Task: estimate the r²SCAN result for a V_{O}× center in Aurivillius-phase SrBi2Ta2O9 (Cmc2_1, No. 36) (O-rich growth, Wyckoff site 8b at x = 0.25, y = 0.02, z = 0.3).
Answer: unrelaxed formation energy E_f 4.18 eV and total magnetic moment change ΔM 0.0 Bohr magnetons

Task: estimate the r2SCAN+rVV10 with HSE06 band edges result for Im-3m Ta(110) on P63mc AlN(11-20), fit 2 (remark: this method failed a lab check: a barrier's change between two metals on one substrate).
Answer: Schottky barrier Φ_n 2.24 eV and Schottky barrier Φ_p 3.41 eV

Q: What does r2SCAN+rVV10 give for triclinic C13H15N3O2S (P-1, No. 2)?
A: The hole effective mass at 2 degrees from the crystallographic a direction is 6.8 m_e, the hole effective mass m_h* at 4° from the b* axis is 12 m_e and the hole effective mass at 4° from the c axis is 35 m_e.

Task: estimate the r²SCAN result for a (112) slab of orthorhombic Sr2SnBi2 (Immm, No. 71).
Answer: WF 3.3 eV

Task: estimate the r²SCAN result for tetragonal Ba2Cu6As5 (I4/mmm, No. 139).
Answer: Ba 5d projected DOS at the Fermi level (states/eV per Ba atom) 0.25, Cu 3d projected DOS at the Fermi level (states/eV per Cu atom) 0.23, As 4s projected DOS at the Fermi level (states/eV per As atom) 0.019 and As 4p projected DOS at the Fermi level (states/eV per As atom) 0.65

Q: What does r²SCAN give for orthorhombic Ag3SnGe4P6 (Fmm2, No. 42)?
A: The D_calc is 5.35 g cm⁻³, the energy above the lowest-energy combination of other phases is 0 meV atom⁻¹ and the cohesive energy per atom is 3.47 eV/atom.

Q: What does r²SCAN give for a nearest-neighbor Be_{Ga}–V_{Ga} pair in beta-Ga2O3 (remark: Be_Ga–v_Ga(-4) may not be converged; Be_Ga–v_Ga can rearrange into a lower defect; v_Ga can rearrange into a lower defect)?
A: The association energy (Be_{Ga}′ + V_{Ga}′′′ ⇌ (Be_{Ga}–V_{Ga})′′′′, positive = bound) is -0.85 eV.

Task: estimate the PBEsol result for Cu2HfP2 (P-3m1) (-0.5% biaxial strain in the (0001) plane).
Answer: mean atomic volume 15 Å³/atom

Q: What does r²SCAN give for tetragonal MgHgGe2As4 (I-4, No. 82)?
A: The effective mass of electrons is 0.03 m_e.

Task: estimate the HSE06 result for a nearest-neighbor F_{O}–H_{i} pair in monoclinic HfO2 (P2_1/c, No. 14) (remark: shallow levels aren't counted).
Answer: highest stable charge state q_max 2 e and most negative stable charge state -2 e

Task: estimate the r2SCAN with HSE06 band edges result for a Sb_{Ge} center in chalcopyrite MgGeAs2.
Answer: number of singly occupied orbitals in the +1 charge state 0.00 and number of singly occupied orbitals in the 0 charge state 1

Q: What does r2SCAN+rVV10 give for orthorhombic K5NaHg3PbSn2 (Ama2, No. 40)?
A: The heat of formation is -0.3 eV/atom.

Experimentally, Cu12Sb4S13 (I-43m) has a formation enthalpy of -929 kJ/mol (at 298 K, by electromotive force measurements).
Task: estimate the HSE06+D3 result for Cu12Sb4S13 tetrahedrite.
Answer: heat of formation -0.3 eV/atom

Q: What does r²SCAN give for orthorhombic CsBa2Pd2Si15 (Imma, No. 74) (nonmagnetic calculation)?
A: The mean atomic volume is 21 Å³/atom.

Q: What does r²SCAN give for rhombohedral Mg2Rh3Ge2 (R3m, No. 160)?
A: The small-sphere absorption in water over the 400–700 nm range is 22 μm²/μm³ and the small-sphere absorption in water over the 700–1350 nm range is 6.8 μm²/μm³.

Q: What does r²SCAN give for monoclinic La3Pd2Al4 (C2/m, No. 12)?
A: The ⟨q_Bader⟩(La) is 1.26 e, the ⟨q_Bader⟩(Pd) is -2.19 e and the ⟨q_Bader⟩(Al) is 0.15 e.